Calculated properties

Q: What does DFT-HSE06 give for Cu2SiTe2Se (Cmc21)?
A: The theoretical lowest direct bandgap is 1.20 eV, the theoretical band gap with SOC is 0.95 eV and the theoretical spin-orbit-corrected direct band-gap energy is 1.12 eV.

Q: What does DFT-HSE06 give for monoclinic Cs3FeO3 (P2_1/c, #14)?
A: The theoretical lowest direct bandgap is 3.55 eV.

Q: What does DFT-HSE06 give for C15H13FO3S (P-1)?
A: The theoretical lowest direct bandgap is 4.50 eV and the theoretical band gap with SOC is 4.45 eV.

Task: estimate the DFT-r2SCAN result for monoclinic Ba2CaRe2N6 (C2/m, #12).
Answer: theoretical lowest direct bandgap 2.16 eV and theoretical band gap with SOC 1.97 eV

Task: estimate the DFT-HSE06 result for rhombohedral Li6TlNbO6 (R-3m, #166).
Answer: theoretical lowest direct bandgap 4.73 eV, theoretical band gap with SOC 4.29 eV and theoretical spin-orbit-corrected direct band-gap energy 4.36 eV

Q: What does DFT-HSE06 give for Na2Ca3I8 (C2/m)?
A: The theoretical lowest direct bandgap is 4.89 eV, the theoretical band gap with SOC is 4.54 eV and the theoretical spin-orbit-corrected direct band-gap energy is 4.56 eV.

Q: What does DFT-HSE06 give for orthorhombic BaLa2NiO5 (Immm, #71)?
A: The theoretical lowest direct bandgap is 3.67 eV.

Task: estimate the DFT-HSE06 result for monoclinic Ba2CeAg2S5 (C2/m, #12).
Answer: theoretical lowest direct bandgap 1.68 eV, theoretical band gap with SOC 1.30 eV and theoretical spin-orbit-corrected direct band-gap energy 1.56 eV

Task: estimate the G0W0 from HSE06 result for orthorhombic ZrGeTe4 (Cmc2_1, #36) (structure relaxed with r2SCAN+rVV10).
Answer: theoretical lowest direct bandgap 1.01 eV

Task: estimate the DFT-r2SCAN result for rhombohedral ordered In0.5Al0.5BO3 (R-3, #148).
Answer: theoretical lowest direct bandgap 4.90 eV

Q: What does DFT-r2SCAN give for GdYbV2O8 (I-4m2)?
A: The theoretical lowest direct bandgap is 0.99 eV and the theoretical band gap with SOC is 0.74 eV.

Q: What does DFT-HSE06 give for tetragonal SrY2H4O2 (I4/mmm, #139)?
A: The theoretical lowest direct bandgap is 3.08 eV.

Task: estimate the DFT-HSE06 result for monoclinic K3IrF6 (P2_1/c, #14).
Answer: theoretical lowest direct bandgap 4.81 eV, theoretical band gap with SOC 4.46 eV and theoretical spin-orbit-corrected direct band-gap energy 4.46 eV

Q: What does DFT-HSE06 give for monoclinic Lu(IO3)3 (P2_1/c, #14)?
A: The theoretical lowest direct bandgap is 5.19 eV, the theoretical band gap with SOC is 5.06 eV and the theoretical spin-orbit-corrected direct band-gap energy is 5.07 eV.

Q: What does DFT-HSE06 give for trigonal NaVTeO6 (P-31c, #163)?
A: The theoretical lowest direct bandgap is 3.13 eV, the theoretical band gap with SOC is 2.99 eV and the theoretical spin-orbit-corrected direct band-gap energy is 3.13 eV.

Task: estimate the DFT-HSE06 result for Cr2VMoO6 (R3).
Answer: theoretical lowest direct bandgap 2.36 eV

Q: What does DFT-HSE06 give for Li2CaBr4 (C2/m)?
A: The theoretical lowest direct bandgap is 5.92 eV and the theoretical band gap with SOC is 5.83 eV.

Q: What does DFT-HSE06 give for triclinic LiBe2AlGe4S8Cl8 (P1, #1)?
A: The theoretical lowest direct bandgap is 4.04 eV.

Task: estimate the DFT-HSE06 result for orthorhombic CrSbF4 (Pmn2_1, #31).
Answer: theoretical lowest direct bandgap 2.17 eV and theoretical band gap with SOC 1.65 eV

As measured, GaAlO3 (alloy, R-3c) has a band gap of 6.45 eV (film, XPS energy-loss onset).
Task: estimate the DFT-HSE06 result for GaAlO3 (Pna21).
Answer: theoretical lowest direct bandgap 5.45 eV and theoretical band gap with SOC 5.45 eV

Q: What does r2SCAN+rVV10 give for Ba4HfS6 (R-3c)?
A: The theoretical lowest direct bandgap is 2.49 eV and the theoretical band gap with SOC is 2.34 eV.

Q: What does DFT-HSE06 give for monoclinic ordered InSb0.5P0.5 (Cm, #8)?
A: The theoretical lowest direct bandgap is 0.51 eV, the theoretical band gap with SOC is 0.40 eV and the theoretical spin-orbit-corrected direct band-gap energy is 0.40 eV.

Q: What does DFT-HSE06 give for CsLiTiS3 (Cmcm)?
A: The theoretical lowest direct bandgap is 2.20 eV and the theoretical band gap with SOC is 2.12 eV.

Q: What does DFT-HSE06 give for Ge2TeSe (Pm)?
A: The theoretical lowest direct bandgap is 0.21 eV, the theoretical band gap with SOC is 0.10 eV and the theoretical spin-orbit-corrected direct band-gap energy is 0.11 eV.

Q: What does DFT-HSE06 give for rhombohedral KTlSn2Br6 (R3, #146)?
A: The theoretical lowest direct bandgap is 3.25 eV, the theoretical band gap with SOC is 2.99 eV and the theoretical spin-orbit-corrected direct band-gap energy is 2.99 eV.

Task: estimate the DFT-HSE06 result for monoclinic SnSi2S6 (C2/c, #15).
Answer: theoretical lowest direct bandgap 2.95 eV, theoretical band gap with SOC 2.73 eV and theoretical spin-orbit-corrected direct band-gap energy 2.95 eV

Q: What does DFT-HSE06 give for Rb3WH7 (Fmm2)?
A: The theoretical lowest direct bandgap is 2.73 eV.

Task: estimate the r2SCAN+U+rVV10 result for monoclinic CoFeBr6 (C2/m, #12).
Answer: theoretical lowest direct bandgap 0.70 eV

Task: estimate the DFT-HSE06 result for trigonal Cs2PrTe2I (P-3m1, #164) (remark: 4f levels left out).
Answer: theoretical lowest direct bandgap 2.88 eV

Task: estimate the DFT-HSE06 result for CaZrO3 (R-3).
Answer: theoretical lowest direct bandgap 6.56 eV

Q: What does DFT-HSE06 give for monoclinic Ag2VF7 (C2/c, #15)?
A: The theoretical lowest direct bandgap is 1.27 eV and the theoretical band gap with SOC is 1.24 eV.

Task: estimate the DFT-HSE06 result for hexagonal Mo2Si3As3SeS3 (P-6, #174).
Answer: theoretical lowest direct bandgap 1.71 eV